{"compound": "SrCa", "space_group": "P4/mmm", "method": "DFT-LDA", "average volume per atom [Å3/atom]": 43.0}
{"compound": "Mn2TlAsTe", "space_group": "I4mm, #107", "system": "double counting: following, kelvin: 600", "method": "PBEsol+DMFT at 600 K, paramagnetic", "DMFT gap in the paramagnetic phase [eV]": 0.8, "largest long-lived local moment along one axis in paramagnetic DMFT [Bohr magnetons]": 4.6, "maximum instantaneous local moment along a single axis (DMFT) [Bohr magnetons]": 4.65}
{"compound": "LiMg4Sb3", "space_group": "R-3m, #166", "method": "r²SCAN+rVV10", "conduction-band effective mass [m_e]": 0.29}
{"compound": "Mg8Pt4B", "space_group": "Fd-3m, #227", "method": "DFT (r2SCAN)", "crystal density [g/cc]": 7.13, "energy relative to the most stable decomposition products [meV per atom]": -11, "cohesive energy [eV per atom]": 3.98, "electronic DOS g(E_F) [per eV per atom]": 0.20}
{"compound": "ZrCl", "space_group": "R-3m, #166", "system": "2D form, 3 monolayers", "method": "PBE+D3(BJ)", "cleaving energy [J m⁻²]": 0.33}
{"compound": "Ga2S3", "space_group": "R-3c, #167", "method": "PET-OMAD-S (machine-learned potential)", "Hill-averaged shear modulus G_H [GPa]": 28.80, "VRH-averaged elastic modulus E [GPa]": 78.14, "elastic constant C11 [GPa]": 148.0, "elastic constant C12 [GPa]": 79.23, "elastic constant C13 [GPa]": 54.27, "elastic constant C33 [GPa]": 147.3}
{"compound": "Li2CN2", "space_group": "I4/mmm, #139", "system": "+1% [001] uniaxial strain", "observed": "unstrained Li2CN2 (tetragonal, I4/mmm): a = 3.69, c = 8.67 Å, density = 1.51 g/cm³", "method": "DFT (PBEsol)", "unit-cell parameter a [Å]": 3.641, "c-axis lattice parameter [Å]": 8.781, "crystal density [g/cc]": 1.538, "⟨d_NN⟩ [Å]": 1.565, "shortest center-to-vertex distance in the Li coordination polyhedron [Å]": 2.058, "largest Li–ligand distance in the first coordination shell [Å]": 2.058}
{"compound": "ScUS3", "space_group": "Cmcm, #63", "method": "DFT (r2SCAN)", "computed direct band gap [eV]": 0.25}
{"compound": "Li3Ge4Br11", "space_group": "P-1, #2", "method": "r²SCAN+D4", "formation energy from the elements [eV per atom]": -0.94}
{"compound": "GdNi5", "space_group": "P6/mmm, #191", "observed": "density = 9.07 g/cm³ (CaCu5 type, X-ray density from lattice constants)", "method": "DFT (r2SCAN)", "crystal density [g/cc]": 9.35, "cohesive energy [eV per atom]": 4.82, "electronic DOS g(E_F) [per eV per atom]": 0.708}
{"compound": "Cd2HgS3", "space_group": "I-4m2, #119", "system": "(001) plane strained biaxially by +2%", "method": "DFT-LDA", "elastic strain energy [meV per atom]": 2.654, "average in-plane stress (tensile positive) [GPa]": 0.925}
{"compound": "BiRhTe", "space_group": "Pc, #7", "system": "(100) surface", "method": "r²SCAN+rVV10", "surface energy σ [J m⁻²]": 0.68}
{"compound": "LiCuIn2Se4", "space_group": "I-4", "method": "DFT (r2SCAN)", "remark": "the crystal is unstable", "energy liberated on incorporation of O2 [eV per molecule]": 3.89}
{"compound": "ordered AlP0.5Sb0.5", "space_group": "P3m1, #156", "system": "(0001) plane strained biaxially by -1.5%", "method": "DFT (PBEsol)", "lowest optical-branch frequency at the BZ center (negative for an imaginary mode) [cm^-1]": 61.61}
{"compound": "fluorite-type LaH2", "space_group": "Fm-3m, #225", "system": "(001) plane strained biaxially by -1.5%", "observed": "unstrained LaH2 (Fm-3m): resistivity = 30 μΩ cm (295 K)", "method": "DFT (PBEsol)", "electrical resistivity at 300 K [μΩ·cm]": 16.0}
{"compound": "Lu3InO6", "space_group": "R-3, #148", "method": "DFT-LDA", "computed direct band gap [eV]": 3.44}
{"compound": "rock-salt SrSe", "space_group": "Fm-3m, #225", "system": "under an applied pressure of 6 GPa", "observed": "SrSe (NaCl type, Fm-3m) at ambient pressure: smallest direct gap = 4.47 eV (single crystal, 2 K, direct gap at X point)", "method": "DFT (PBEsol)", "computed minimum direct energy gap [eV]": 2.359}
{"compound": "CaMg2Pd2", "space_group": "I4/mmm, #139", "method": "DFT (r2SCAN)", "hyperbolic bandwidth [eV]": 0.00, "chroma in the L*a*b* color space": 10, "CIELAB lightness": 86, "colour coordinate a*": 2, "CIE b*": 10, "plasma energy (minimum over polarisation directions) [eV]": 5.29}
{"compound": "ThTe2I2", "space_group": "C2/m, #12", "method": "r²SCAN+rVV10", "electron density-of-states effective mass [m_e]": 1.46, "electron effective mass in the lightest direction [m_e]": 0.16, "effective electron mass m_n* in the direction of largest mass [m_e]": 3.58, "energy of the next band above the CBM at the same k-point, relative to the CBM [eV]": 0.80, "valence-band DOS effective mass [m_e]": 4.23, "smallest principal effective mass of holes [m_e]": 0.70}
{"compound": "LaOCl", "space_group": "P4/nmm, #129", "method": "PBEsol+D3", "computed minimum direct energy gap [eV]": 3.883}
{"compound": "BaCa2PtAu3", "space_group": "Imm2, #44", "method": "anisotropic Eliashberg theory in PBEsol", "superconducting transition temperature from anisotropic Eliashberg theory [K]": 0.0}
{"compound": "Li4Fe3TiO8", "space_group": "C2/m, #12", "method": "r²SCAN+U", "crystal density [g/cc]": 4.18, "energy relative to the most stable decomposition products [meV per atom]": 41}
{"compound": "L11 PtCu", "space_group": "R-3m, #166", "system": "under an applied pressure of 5 GPa", "method": "DFT (PBEsol)", "change in cell volume [%]": -2.051}
{"compound": "K3NaMgCl6", "space_group": "R-3c", "system": "temperature: 300", "method": "DFT (r2SCAN)", "r2SCAN-BTE phonon thermal conductivity at 300 K, maximised over all directions [W/(m K)]": 0.88, "r2SCAN-BTE orientationally averaged lattice thermal conductivity at 300 K in the isotopically pure limit [W/(m K)]": 0.76, "4-phonon to total scattering rate ratio for heat-carrying modes (phonon BTE, r2SCAN, 300 K) [%]": 13, "phonon MFP at 50% of cumulative κ_L at 300 K from the Boltzmann transport equation with r2SCAN [nm]": 9.5}